Calculated properties

Within DFT-HSE06, plumbous oxide (Pmn2₁, no. 31) is found to have a calculated energy gap of 2.55 eV. When PbO (phase not stated) is measured, the band gap is 1.9 eV (298 K).
Ta₃Pd₂ (I4/mmm, no. 139) was studied in DFT-PBEsol, where its near-Fermi-level density of states (DOS, window half-width ≈ 0.2 eV) equals 0.683 states/eV per atom, its Voigt–Reuss–Hill shear modulus equals 67.03 GPa, its Hill Young's modulus EH equals 182.5 GPa, its single-crystal elastic constant C11 equals 264.4 GPa, its single-crystal elastic constant C12 equals 229.7 GPa and its single-crystal elastic constant C13 equals 174.2 GPa.
ThCoGe₂ (Cmcm, no. 63) was studied in DFT-r2SCAN, where its bulk elastic modulus equals 131 GPa.
Within DFT-r2SCAN, ordered Zr₀.₅Ti₀.₅Nb (P4mm, no. 99) is found to have a nearest-neighbour Nb–Nb distance of 2.81 Å, a distance between the nearest titanium and niobium atoms of 2.83 Å and a distance between the nearest zirconium and niobium atoms of 3.01 Å.
Ag2SnSe2S (Cmc21) was studied in r2SCAN+rVV10, where its density equals 5.58 g cm⁻³, its formation energy ΔEcp relative to the most competing phases equals 39 meV atom⁻¹ and its E_coh per atom equals 3.31 eV atom⁻¹.
Within DFT-r2SCAN, LiB₂C₅N (Pnma, no. 62) is found to have a net magnetic moment μ of 0.00 Bohr magnetons per atom.
Mn2Co (C2/m) was studied in DFT-r2SCAN, where its elastic stiffness constant C44 equals 16.6 GPa, its elastic stiffness constant C55 equals 114 GPa, its elastic stiffness constant C66 equals 116 GPa, its elastic stiffness constant C15 equals 4.0 GPa, its elastic stiffness constant C25 equals 2.2 GPa and its elastic stiffness constant C35 equals 1.3 GPa.
Al on Mg's site in MgZn2O3 (Imm2) was studied in DFT-HSE06, where its trap level Et − Ev (+/0) equals 3.14 eV and its trap depth Ec − Et (+/0) equals 0.06 eV.
Within r2SCAN+rVV10, FrZnCmSe₃ (Cmcm, no. 63) is found to have a net magnetisation of 0.00 μB per formula unit.
MnInGaS4 (R3m) was studied in r2SCAN+rVV10, where its bare plasma frequency ωpl equals 0.91 eV, its rms band velocity at the Fermi level equals 2.02 ×10⁵ m/s, its ρλ equals 152 ×10⁻¹⁶ Ω m², its lowest Drude plasma frequency equals 0.37 eV, its ωp,max equals 1.08 eV and its ρλ product along the best axis equals 106 ×10⁻¹⁶ Ω m².
The complex formed by substitutional Si on the As site and substitutional Si on the As site (Si_As–Si_As) in zinc-blende gallium monoarsenide was studied in DFT-HSE06, where its Eb (isolated defects minus complex) for (Si_As–Si_As)⁰ formed from Si_As⁻ + Si_As⁻ + 2 h⁺ equals 0.16 eV, its Eb (isolated defects minus complex) for (Si_As–Si_As)⁻ formed from Si_As⁻ + Si_As⁻ + h⁺ equals 0.05 eV and its Eb (isolated defects minus complex) for (Si_As–Si_As)²⁻ formed from Si_As⁻ + Si_As⁻ equals -0.28 eV.
The complex formed by an O-site vacancy and substitutional N on the O site (V_O–N_O) in monoclinic gallium sesquioxide was studied in DFT-HSE06, where its trap level Et − Ev (3+/2+) equals 1.03 eV, its trap depth Ec − Et (3+/2+) equals 3.16 eV, its trap level Et − Ev (2+/+) equals 1.42 eV, its trap depth Ec − Et (2+/+) equals 2.76 eV, its trap level Et − Ev (+/-) equals 3.20 eV and its trap depth Ec − Et (+/-) equals 0.98 eV.
Within DFT-PBEsol, Rb₂InLaS₄ (P2/m, no. 10) is found to have a harmonic mean of the directional hole effective masses of 0.630 m0, a Voigt–Reuss–Hill shear modulus of 20.93 GPa, a Hill Young's modulus EH of 53.96 GPa, a Hill-averaged Poisson ratio of 0.289 and a longitudinal wave velocity of the polycrystalline aggregate of 4.102 km/s.
Within r2SCAN+SOC, holes in TiGe₂O₆ (C2/c, no. 15) is found to have a thermopower at 300 K for a doping level of 1e+18 cm⁻³ of 685 μV/K, a thermopower at 300 K for a doping level of 1e+19 cm⁻³ of 487 μV/K, a thermopower at 300 K for a doping level of 1e+20 cm⁻³ of 292 μV/K and a thermopower at 300 K for a doping level of 1e+21 cm⁻³ of 121 μV/K.
D022 NbNi₃ was studied in DFT-r2SCAN, where its G-modulus equals 96.3 GPa, its E-modulus equals 254 GPa, its Poisson's ratio equals 0.32, its density equals 9.26 g cm⁻³, its bulk modulus −V(∂P/∂V) equals 230 GPa and its universal anisotropy index (5G_V/GR + KV/KR − 6) equals 0.48.
Within r2SCAN+rVV10 with HSE06 band edges, the tetragonal CdZnTe₂(100) [zincblende (110)]/cubic C(110) interface is found to have a conduction band offset Ec(CdZnTe₂) − Ec(C) of -3.58 eV.
yttrium orthotantalate (Cmc2₁, no. 36) was studied in SCAN+rVV10 (remark: doubtful: it includes the strain energy of another functional's geometry), where its formation enthalpy equals -3.55 eV atom⁻¹. In experiments on YTaO4 (M' monoclinic, P2/c), the formation enthalpy is -2067 kJ/mol (powder, 298 K, oxide melt solution calorimetry with literature oxide enthalpies).
TaNb₂B₄ (Immm, no. 71) was studied in DFT-PBEsol, where its net magnetic moment μ equals 0.00 Bohr magnetons per atom.
Ba3AuIn (Fmmm) was studied in DFT-r2SCAN, where its bare plasma frequency ωpl equals 2.40 eV, its rms band velocity at the Fermi level equals 3.46 ×10⁵ m/s, its ρλ equals 31.9 ×10⁻¹⁶ Ω m², its lowest Drude plasma frequency equals 1.85 eV, its ωp,max equals 2.87 eV and its ρλ product along the best axis equals 22.8 ×10⁻¹⁶ Ω m².
Ag2Te2Se (C2/m) (-1.5% biaxial strain in the (001) plane) was studied in DFT-r2SCAN (remark: doubtful), where its E_strain equals 1.780 meV atom⁻¹.
europium(II) titanate (Pm3̄m, no. 221) was studied in PBE+D3, where its bulk elastic modulus equals 185 GPa. Experiment gives it a bulk modulus of 180.9 GPa (cubic perovskite, powder, 300 K, high-pressure x-ray diffraction).
V₄CrFe (P4/mmm, no. 123) (+1% (001) biaxial strain) was studied in DFT-HSE06, where its min. optical phonon freq. at Γ (imag. as negative) equals 117.2 cm-1.
Within r2SCAN+rVV10 with HSE06 band edges, a S antisite on the Al site (S_Al) in ordered AgAlTe₁.₅S₀.₅ (C2, no. 5) (remark: further charges may be stable) is found to have a number of unpaired electrons (q = 0) of 1, a number of unpaired electrons (q = -1) of 0.00, a number of unpaired electrons (q = -2) of 1 and a number of unpaired electrons (q = -3) of 0.00.
AsNbO₄ (I4₁/a, no. 88) was studied in SevenNet-0 (machine-learned potential), where its formation enthalpy equals -1.72 eV atom⁻¹.